Laboratory data

CaV3O7 (Pnma, 44 atoms per cell, 225 K, diffraction) | measured | conventional cell volume 572.2 Å³
SrMnO3 (6H hexagonal perovskite, P63/mmc, Z = 6, ceramic, 300 K, powder XRD) | measured | conventional cell volume 345.3 Å³
Y6Fe23 (Th6Mn23 type, Fm-3m, Z = 4, powder, X-ray diffraction) | measured | conventional cell volume 1759 Å³
KNaSe (Pnma, Z = 4, diffraction) | measured | conventional cell volume 336 Å³